Within DFT-PBEsol, CdNb2O6 (cadmium metaniobate) [C2/m] is found to have a frequency of the lowest Γ-point optical mode (negative values denote imaginary frequencies) of 84.74 cm-1.
Hf2IrPdSi2 [P21/m] was studied in DFT (r2SCAN), where its ρ_calc equals 12.43 g/cm³ and its ⟨d_NN⟩ equals 2.542 Å.
Measurements on Bi2Se3 (R-3m) find a highest zone-centre phonon of 174 cm⁻¹ (rhombohedral, Raman spectroscopy). Within PET-OMAD-S+D3(BJ) (machine-learned potential), rhombohedral bismuth triselenide [R-3m] (remark: without LO-TO splitting) is found to have a highest optical phonon frequency at Γ of 184 cm-1.
Ag3(AsO4)2 [P-1] was studied in DFT (r2SCAN), where its Ag 4d orbital occupancy per atom equals 9.4, its occupied Ag 4d band center relative to the Fermi level equals -3.03 eV, its As 4s orbital occupancy per atom equals 0.5, its occupied As 4s band center relative to the Fermi level equals -9.46 eV, its As 4p orbital occupancy per atom equals 1.2 and its occupied As 4p band center relative to the Fermi level equals -5.58 eV.
C8H8HoNO9 [P-1] was studied in r²SCAN+rVV10, where its electron effective mass along a direction 17° from [10−1] equals 2.9 mₑ, its m_e* at 6° from b equals 4.5 mₑ and its electron effective mass along a direction 25° from [101] equals 5.7 mₑ.
Within DFT (r2SCAN), TiTa2Rh5 [Pbam] is found to have a density of states at the Fermi level with spin-orbit coupling of 0.71 per eV per atom and an E_coh with spin-orbit coupling of 6.42 eV atom⁻¹.
Within DFT (r2SCAN), SnGeTe4 [P-42c] (remark: doubtful: it relaxed to a cell whose proportions differ from the given one's by over 8%) is found to have a calculated bandgap of 0.06 eV.
Within DFT (r2SCAN), CsPr(SO4)2 [Pnna] (at 300 K) is found to have a median v_g of heat-carrying phonons along the direction of lowest κ of 1.4 km s⁻¹ and a median relaxation time of heat-carrying phonons along the lowest-κ direction of 6.5 ps.
Within r²SCAN+rVV10, C6H16ClN [P31c] is found to have an energy above the ground-state hull of 76 meV per atom, an energy of cohesion of 4.00 eV atom⁻¹ and a ρ_calc of 1.15 g/cm³.
Within DFT (r2SCAN), Tb2NiIr [P21/m] is found to have an E_form of -0.70 eV atom⁻¹.
Within DFT (r2SCAN), the (211) facet of C15 Laves phase TaV2 is found to have a surface energy per unit area of 2.97 J/m2.
TaNiIr [P63/mmc] was studied in DFT (r2SCAN), where its avg. Bader charge (Ta) equals 1.59 e, its avg. Bader charge (Ni) equals -0.46 e and its avg. Bader charge (Ir) equals -1.13 e.
Within DFT-PBEsol, a sheet of USbAsO6 (+1% biaxial strain in its plane) (remark: doubtful) is found to have an ionization energy of 6.33 eV.
Within DFT (r2SCAN), Co3Cu [R-3m] is found to have an average QTAIM atomic volume of Co of 10.9 Å^3 and an average QTAIM atomic volume of Cu of 11.1 Å^3.
A two-dimensional structure of VPdTe4 [Cm] (number of layers: 2) was studied in r²SCAN+D3(BJ), where its cleavage energy equals 0.51 J/m2.
Sr2LaNbN4 [Pmn21] (at 600 kelvin) was studied in DFT (r2SCAN), where its lattice thermal conductivity κ_L of an individual 100 nm crystallite along the a axis equals 2.7 W/(m K), its single-grain lattice thermal conductivity κ_l (b axis, 100 nm grain) equals 1.8 W/(m K) and its phonon thermal conductivity in the c direction inside one 100 nm grain equals 3.5 W/(m K).
Within DFT (r2SCAN), SrFeCoP2 [I-4m2] is found to have a shear modulus μ of 65.5 GPa, a modulus of elasticity in tension of 162 GPa, a Poisson ratio of 0.24, a ρ_calc of 5.38 g/cm³, a B of 98.3 GPa and a universal anisotropy index A^U of 0.84.
C12H13N3O3 [P-1] was studied in r²SCAN+rVV10, where its elastic modulus c24 equals -7.2 GPa, its elastic modulus c25 equals -1.4 GPa, its elastic modulus c26 equals 2.3 GPa, its elastic modulus c34 equals -8.8 GPa, its elastic modulus c35 equals 0.4 GPa and its elastic modulus c36 equals 1.4 GPa.
MnSc2Se4 [C2/m] was studied in DFT (r2SCAN), where its Mn 3d orbital occupancy per atom equals 5.3, its DOS-weighted average of E − E_VBM over occupied Mn 3d states equals -3.10 eV, its Sc 3d orbital occupancy per atom equals 1.6, its Se 4p orbital occupancy per atom equals 4.8 and its DOS-weighted average of E − E_VBM over occupied Se 4p states equals -2.58 eV.
KTh2(PO4)3 (potassium thorium phosphate) [C2/c] was studied in DFT (r2SCAN), where its CBM effective mass equals 29.00 mₑ.
Within r²SCAN+U, RbCrP2O7 [P21/c] is found to have an elastic modulus c11 of 103 GPa, an elastic modulus c12 of 42.9 GPa, an elastic modulus c13 of 29.8 GPa, an elastic modulus c22 of 136 GPa, an elastic modulus c23 of 28.2 GPa and an elastic modulus c33 of 173 GPa.
Within r²SCAN+U, Li2MnVF6 [R3] is found to have a saturation magnetisation μ_0M_s of 0.21 T.
Within DFT (r2SCAN), the (10-11) facet of Sc3Mn3Al7Si5 [P63/mmc] (3 Si termination above Sc and, on the other side, 4 Al termination above Si) is found to have a surface energy γ̄ (mean of top and bottom surfaces) of 1.66 J/m2 and a mean tensile surface stress τ (in-plane average) of 0.9 N/m.
InAlN2 [R3m] was studied in PBEsol on HSE06 bands + SOC, where its one-third of the trace of the electron mobility tensor at 300 K equals 1303 cm2/V·s, its μ_e,ab (300 K) equals 1233 cm2/V·s, its mobility of electrons parallel to the c axis at T = 300 K equals 1441 cm2/V·s, its mean electron mobility in the plane of strain at 300 K equals 1337 cm2/V·s, its mobility of electrons along the normal to the strained plane at T = 300 K equals 1233 cm2/V·s and its p-type carrier mobility at 300 K (orientational average) equals 52.18 cm2/V·s.